## GaAlSe₃ (space group R3c, #161)
r2SCAN results
frequency of the lowest Γ-point optical mode (negative values denote imaginary frequencies): 81.87 cm^-1
directionally averaged linear coefficient of thermal expansion (CTE) at room temperature: 11.93 ppm/K
macroscopic Grüneisen parameter at room temperature: 1.542
isobaric heat capacity C_p at room temperature: 119.10 J/(mol K)
third-law entropy at 298.15 K: 166.15 J/(mol K)

## Ga₂O₃ (space group R3m, #160)
PBEsol results
frequency of the lowest Γ-point optical mode (negative values denote imaginary frequencies): 125.5 cm^-1
directionally averaged linear coefficient of thermal expansion (CTE) at room temperature: 7.380 ppm/K
in-plane (⊥ c) coefficient of linear thermal expansion at room temperature: 3.499 ppm/K
linear expansion coefficient α_∥c at room temperature: 15.14 ppm/K
macroscopic Grüneisen parameter at room temperature: 1.447
isobaric heat capacity C_p at room temperature: 95.50 J/(mol K)
experimental value: Ga2O3 (C2/m): linear thermal expansion coefficient 7 10⁻⁶/K, linear thermal expansion coefficient 3.65 10⁻⁶/K (295 K, powder X-ray diffraction), linear thermal expansion coefficient 3.15 10⁻⁶/K (along c, 300 to 700 K); Ga2O3 (β, C2/m): heat capacity 92.05 J/(mol K) (300.79 K, corrected for impurities)